DFT results

DFT-r2SCAN predicts that hexagonal Mn3Sn2Ge in P6/mmm, hexagonal has a CIELAB lightness L* of 78, a colour parameter a* of -2, a CIELAB b* of 7 and a chroma (C*ab) of 7. r²SCAN+D3(BJ) predicts that orthorhombic TlOBr in Pmmn, orthorhombic has a VRH shear modulus G of 15.22 GPa, an E_VRH of 39.23 GPa and a Poisson's ratio (Voigt–Reuss–Hill average) of 0.289. DFT-r2SCAN gives ScO2 in C2/m (at 600 K) a lattice contribution to the thermal conductivity parallel to a of 12 W/(m K), a LTC along the b-axis of 11 W/(m K) and a LTC along the c-axis of 10 W/(m K). DFT-HSE06 predicts that MgBe2ZnS4 in P-42m has a lowest optical phonon frequency at Γ (imaginary shown as negative) of 118.6 cm-1. r²SCAN+rVV10 gives orthorhombic PdPS in Pbcn, orthorhombic a density of 5.18 g/cm^3, an E_compound − E_competing phases of -60 meV per atom and a cohesive energy per atom of 4.20 eV atom⁻¹. In the lab, PdPS (Pbcn) shows a density of 5.23 g/cm³ (single crystal, from lattice constants, X-ray diffraction). r²SCAN+rVV10 predicts that tetragonal Ba4AsP2 in I-42d, tetragonal has a mean net atomic charge of Ba from Bader analysis of 1.28 e, a mean net atomic charge of As from Bader analysis of -1.66 e and a mean net atomic charge of P from Bader analysis of -1.72 e. r²SCAN+rVV10 predicts that rhombohedral CrSiS3 in R-3, rhombohedral has an electric field gradient Vzz at Cr of -1.16 ×10²¹ V/m², an EFG asymmetry (Cr) of 0.00, a magnitude of e²qQ/h at the Cr site of 4.20 MHz, a frequency of the uppermost Cr NQR line of 2.10 MHz, an electric field gradient Vzz at Si of -3.92 ×10²¹ V/m² and an EFG asymmetry (Si) of 0.00. DFT-r2SCAN gives orthorhombic Mo2RuB2 in Pnnm, orthorhombic a bulk elastic modulus of 319 GPa. GW (G0W0 from HSE06) predicts that rhombohedral PbZrO3 in R-3c, rhombohedral has a calculated Eg of 3.85 eV. DFT-HSE06 predicts that K substituting for Cs (9-fold site) in Cs3HSe2O8 in C2/m (1 in 6) (remark: doubtful: the cells may differ in a second way, such as a distortion that only some of them made, so their differences needn't come from the stated change) has a calculated widest DOS gap near the Fermi level EF of 5.760 eV and a calculated electronic gap between occupied and empty levels of 5.760 eV. DFT-PBEsol predicts that ilmenite-type NiTiO3 (+1.5% uniaxial deformation along [1-100]) (remark: not the ground state) has a highest spin moment of any atom of 1.507 μB, a strain-induced change in total energy of 1.513 meV per atom and a uniaxial stress (+ tensile, − compressive) of 3.315 GPa. When unstrained NiTiO3 (R-3) is measured, the ordered moment is 2.25 μB (powder, for Ni, neutron diffraction). DFT-PBEsol predicts that orthorhombic Mn5Co6Ga in Cmmm, orthorhombic has a unit-cell parameter a of 3.969 Å, a b of 11.92 Å, a c-axis length of 5.636 Å, a density of 8.691 g/cm^3 and a mean nearest-neighbour distance of 2.414 Å.